When C12H24As2Te2 (P-1, triclinic) is calculated with vdW-DF-cx (remark: doubtful: it includes the strain energy of another functional's geometry), the formation energy per atom is 0.02 eV/atom. We ran r2SCAN-L on Mg2Pb2SbPAs2 (P1, triclinic) (remark: doubtful: it includes the strain energy of another functional's geometry) and found that its formation energy per atom is -0.18 eV/atom. We ran r²SCAN on Zr5Pb3 (P6_3/mcm, hexagonal) and found that its formation energy per atom is -0.38 eV/atom. Experimentally, it has a formation enthalpy of -404.8 kJ/mol (high-temperature direct synthesis calorimetry). We ran r²SCAN on Ti4MgSiC2 (P-6m2, hexagonal) and found that its formation energy per atom is -0.73 eV/atom. We ran r²SCAN on Sc4RuCu2Al (R-3m, rhombohedral) and found that its formation energy per atom is -0.43 eV/atom. When rock salt strontium sulfide is calculated with HSE06+D3, the formation energy per atom is -2.48 eV/atom. When it is measured, the formation enthalpy is -472.4 kJ/mol (298 K). When Y3PtZn2 (P-3m1, trigonal) is calculated with r²SCAN, the formation energy per atom is -0.70 eV/atom. We ran r2SCAN+rVV10 on ordered In0.5Al0.5Se (P-1, triclinic) and found that its formation energy per atom is -0.77 eV/atom. When In2AlGaN3As (Cm, monoclinic) is calculated with HSE, the formation energy per atom is -0.17 eV/atom. We ran r²SCAN on YPd2Ga3 (Cmcm, orthorhombic) and found that its formation energy per atom is -0.71 eV/atom. When Ba2Au3Sn (Pmm2, orthorhombic) is calculated with r²SCAN, the formation energy per atom is -0.77 eV/atom. We ran HSE on Sc3N2 (P-3m1) and found that its formation energy per atom is -1.69 eV/atom.